DFT results

Experimentally, LiIr3 (Imm2) has a volume of 13.57 Å³/atom (diffraction). When LiIr3 (P63/mmc) (spin-unpolarized) is calculated with r2SCAN, the volume per atom is 13.4 Å³ per atom.